First-principles data

VNi₅Cu₂ in I4/mmm, no. 139
functional: r2SCAN
remark: metallic, and in good metals electrons carry most of the heat
bulk over shear modulus: 2.36
longitudinal sound speed: 6.09 km/s
transverse sound speed: 3.17 km/s
mean sound speed: 3.54 km/s
Debye temperature: 476 K
minimum lattice thermal conductivity: 1.4 W/(m K)

AlTe (aluminum monotelluride) in Fmm2, no. 42
functional: r²SCAN+rVV10
energy above hull: 6 meV/atom
cohesive energy: 3.56 eV/atom
density: 4.05 g/cm³
formation energy with spin-orbit coupling: -0.426 eV/atom

La2TaPt3Si4 in P-4m2
functional: r2SCAN
field gradient Vzz (La): 2.73 ×10²¹ V/m²
field gradient's asymmetry (La): 0.82
quadrupole coupling size (La): 13.6 MHz
highest NQR line (La): 2.70 MHz

Sm₄Fe₃B₆ in C2/m, no. 12
functional: r2SCAN
mean Bader basin volume (Sm): 19.8 Å³
mean Bader basin volume (Fe): 18.6 Å³
mean Bader basin volume (B): 8.7 Å³

AlGa₃N₄ in Amm2, no. 38
functional: HSE06
calculated smallest direct gap: 3.593 eV
hole mass (harmonic mean over directions): 0.716 m_e
observed: AlGa3N4 (alloy, P63mc): band gap = 3.95 eV (film, 106 nm, 300 K, spectroscopic ellipsometry)

Li₂CaNpCl₈ in P1̄, no. 2
functional: r²SCAN+U
magnetic moment: 0.25 μB/atom

YAu on β-Ga2O3(100)
functional: r²SCAN with HSE06 band edges
remark: this method failed its lab check
electron barrier: 0.10 eV
hole barrier: 4.09 eV

C₉H₁₃Cl₂N₃O₄PtS in P1̄, no. 2
functional: r²SCAN+rVV10
mean Bader basin volume (Cl): 31.3 Å³

Mg₃₀HgZnSe₃₁ in P4mm, no. 99
functional: the study of doping limits (r²SCAN+rVV10, against HSE06's band edges)
p-type doping limit above the valence-band top: 0.84 eV
n-type doping limit below the conduction-band bottom: 1.15 eV
lower doping limit: 0.84 eV

PbCd₅S₆ in R3, no. 146
functional: SOGGA
calculated band gap: 0.95 eV

CuNbTe₂ in P2₁/m, no. 11
functional: r2SCAN
width of the hyperbolic range of photon energy: 0.00 eV
chroma C*: 3
lightness L*: 70
redness a*: -3
yellowness b*: -2
least plasma energy over polarisations: 1.50 eV

Ag2GaAlTe4 in I-4, Si on Ga's site, in the growth that favours it most
functional: r²SCAN+rVV10 with HSE06 band edges
remark: further charges may be stable
formation energy with Fermi level at valence band top (charge +1): -0.07 eV
formation energy with Fermi level at valence band top (charge 0): 1.20 eV
formation energy with Fermi level at valence band top (charge -1): 2.37 eV